Computed values

compound, space group, system, method, remark, computed band gap [eV], expt.
Al2SnSe4, Cccm, -, HSE06, -, 2.34, -
tetragonal Br₄CsGeK, I4mm, -, r2SCAN+rVV10, -, 1.30, -
MgCd3Se4, P-43m, -, an optimally tuned hybrid with spin-orbit coupling, -, 2.52, -
tetragonal tungsten silicide (WSi), P4/nmm, -, r2SCAN, -, 0.00, -
InSbSe3, Pnma, "(100) surface, 10.1 Å film", LDA, -, 0.72, bulk InSbSe3 (Pnma): band gap = 0.92 eV (optical measurement)
orthorhombic iron niobium telluride (FeNbTe₂), Pmna, -, HSE06, -, 0.00, -
orthorhombic FSSb, Pnma, -, LDA, -, 1.34, -
trigonal NS₂Sc₃, P3̄m1, -, HSE06, -, 0.00, -
In2Ga2ZnCuO8, Pm, +2% uniaxial strain along [010], HSE06, -, 1.98, -
orthorhombic calcium copper fluoride (CaCuF₄), Pnc2, -, HSE06, -, 3.98, -
rhombohedral silver uranium fluoride (AgUF₆), R3̄, -, HSE06, -, 3.80, -
monoclinic tantalum niobium palladium sulfide (TaNbPdS₆), Cm, -, HSE06, doubtful, 0.27, -